DFT results

Formula & Space group & Theory & Volume [Å³ per atom] & measured \\
\hline
MgRh$_{6}$Pt & C2/m, no. 12 & MACE-MPA-0 (machine-learned potential) & 14 & - \\
ZrTaN$_{3}$ & Pnma, no. 62 & r2SCAN & 11 & - \\
SrZnMnSe3 & Cmcm & r2SCAN & 24 & - \\
ordered In$_{0.75}$Al$_{0.25}$Bi & R3m, no. 160 & HSE06 & 37 & - \\
Mg$_{2}$O(CN$_{2}$) & P4/mmm, no. 123 & r2SCAN+rVV10 & 13 & - \\
TiMoMn$_{4}$ & F$\bar{4}$3m, no. 216 & r2SCAN & 14 & - \\
tetragonal zircon bismuth orthovanadate & - & SevenNet-l3i5 (machine-learned potential) & 15 & volume 14.63 Å³/atom (diffraction) \\
BaIrGe2 & R-3m & HSE06 & 23 & - \\
ordered Ga$_{1.5}$Al$_{0.5}$NP & Cmm2, no. 35 & PET-OMAD-S (machine-learned potential) & 15 & - \\
ordered CdSe$_{0.25}$Te$_{0.75}$ & P3m1, no. 156 & TM & 33 & - \\
Cu$_{2}$CdSiSeTe$_{3}$ & Cm, no. 8 & PBEsol & 26 & - \\
SrMgPdGe$_{2}$ & I$\bar{4}$m2, no. 119 & PBEsol & 20 & - \\